Reported measurements

| compound | unit cell volume [Å³], measured |
|---|---|
| Cu2Se (α, cubic, Fm-3m, Z = 4) | 190.1 |
| S (orthorhombic alpha, Fddd, 128 atoms per cell, 10 K, powder XRD) | 3203 |
| C8H8Br2N2O3 (Cc, Z = 4, 173 K, diffraction) | 1051 |
| Hf5Sn3 (P63/mcm, 16 atoms per cell, powder X-ray diffraction) | 345.9 |
| NaScS2 (α-NaFeO2 type, R-3m, hexagonal axes, 12 atoms per cell) | 240.6 |
| Rb2LiLuCl6 (elpasolite (cubic K2NaAlF6 type), Fm-3m, 40 atoms per cell, powder X-ray diffraction) | 1083 |
| Sr3PbO (Pm-3m, 5 atoms per cell, diffraction) | 136.6 |
| Li3N (P6/mmm, 4 atoms per cell, time-of-flight powder neutron diffraction) | 44.88 |
| CaTiO3 (Cmmm, Z = 2, diffraction) | 107.5 |
| FeSb2S4 (Pnma, Z = 4, diffraction) | 609.6 |
| PrRu4B4 (LuRu4B4 type, I41/acd, Z = 8) | 848.6 |
| Ti3Co5B2 (P4/mbm, 20 atoms per cell, XRD) | 218.9 |
| CeAlPd (P-62m, 9 atoms per cell, 300 K, X-ray powder diffraction) | 190.8 |
| Co2FeSi (Fm-3m, Z = 4, powder XRD) | 179.9 |
| Zr2SN2 (P63/mmc, Z = 2, diffraction) | 144.7 |
| SrMnO3 (4H, P63/mmc, Z = 4) | 232.7 |
| Gd2Ge2O7 (P1, 66 atoms per cell, diffraction) | 859.2 |
| In2Se3 (α (rhombohedral), R3m, Z = 3, hexagonal axes) | 403.5 |
| V (bcc, Im-3m, 2 atoms per cell) | 27.77 |
| ZrB2 (hexagonal, P6/mmm, Z = 1) | 30.7 |
| Eu5Cd2Sb5F (Cmcm, Z = 4, 120 K, diffraction) | 1509 |
| HgMg (cP2, Pm-3m, Z = 1) | 41.06 |
| AlBiSeCl4 (I-4, 56 atoms per cell, diffraction) | 1609 |
| CHON (C2/c, 80 atoms per cell, 293 K, diffraction) | 756.9 |